First-principles data

When rocksalt sodium fluoride (-3% strain applied along the [110] axis) is calculated with PBE+D3, the theoretical bandgap is 6.22 eV. In experiments on unstrained NaF (NaCl structure, Fm-3m), the band gap is 11.6 eV. When ferroelectric lithium tantalate is calculated with hybrid DFT (HSE06), the theoretical bandgap is 5.38 eV. Experimentally, LiTaO3 (R3c) has a band gap of 4.5 eV (UV absorption edge).